{"compound": "MgBe2N2", "space_group": "P-3m1", "system": "(10-11) surface, ending in Be over N, from the bulk band edges", "method": "HSE06", "surface ionisation energy [eV]": 4.49}
{"compound": "lithium magnesium nitride (110) surface", "space_group": "F-43m", "system": "7.0 Å film", "method": "PBEsol", "surface ionisation energy [eV]": 3.93}
{"compound": "Zn2V2O7", "space_group": "P-1", "system": "(001) surface, ending in 2 O over Zn, from the bulk band edges", "method": "r2SCAN", "surface ionisation energy [eV]": 7.46}
{"compound": "LuOF", "space_group": "F-43m", "system": "(110) surface", "method": "r2SCAN", "surface ionisation energy [eV]": 5.76}
{"compound": "SrIrO4 (strontium iridium oxide)", "space_group": "C2/c", "system": "(001) slab, outermost layer O, subsurface O and SrIr, from the bulk band edges", "method": "HSE06", "surface ionisation energy [eV]": 7.37}
{"compound": "monoclinic caesium tin chloride (010) surface", "system": "outermost layer SnCl, subsurface Cl, Cl and 2 Cs, from the bulk band edges", "method": "r2SCAN+rVV10", "surface ionisation energy [eV]": 6.25, "experimental value": "CsSnCl3 (Pm-3m): surface ionisation energy 6.44 eV (film, UPS aligned with DFT DOS)"}
{"compound": "AgAlTeSe", "space_group": "I212121", "system": "(110) surface, ending in Se over AgAl, from the bulk band edges", "method": "HSE06", "surface ionisation energy [eV]": 6.08}
{"compound": "21R-carborundum (11-20) surface", "system": "outermost layer SiC, subsurface SiC, from the bulk band edges", "method": "r2SCAN", "surface ionisation energy [eV]": 6.13, "experimental value": "SiC (phase not stated): surface ionisation energy 6.46 eV (p-type; sum of electron affinity and band gap)"}
{"compound": "Cd3Hg2SeTe4 (11-20) surface", "space_group": "R3m", "system": "4.5 Å film", "method": "HSE06", "surface ionisation energy [eV]": 5.74}
{"compound": "MgTlAs (magnesium thallium arsenide)", "space_group": "R-3m", "system": "(0001) slab", "method": "r2SCAN+rVV10", "surface ionisation energy [eV]": 3.50}
{"compound": "RhTeBr", "space_group": "C2/m", "system": "two-dimensional (2D) nanosheet, 3 layers", "method": "r2SCAN+D3(BJ)-ATM", "surface ionisation energy [eV]": 5.39}
{"compound": "Ba2TiS4", "space_group": "P21/m", "system": "(010) surface, ending in S over Ba2TiS2, from the bulk band edges", "method": "HSE06", "surface ionisation energy [eV]": 6.45}
{"compound": "HBO2", "space_group": "P21", "system": "(001) surface", "method": "r2SCAN", "surface ionisation energy [eV]": 8.33}
{"compound": "Sr3Co2O5Cl2 (110) surface", "space_group": "Imm2", "system": "outermost layer Cl, subsurface Sr, from the bulk band edges", "method": "r2SCAN+U", "surface ionisation energy [eV]": 4.83}
{"compound": "manganous oxide (112) surface", "space_group": "I-4m2", "method": "r2SCAN", "surface ionisation energy [eV]": 4.16}
{"compound": "NaH2AsO4·H2O (10-1) surface", "space_group": "P2_1/m", "system": "outermost layer O, subsurface H and H, from the bulk band edges", "method": "HSE06", "surface ionisation energy [eV]": 9.01}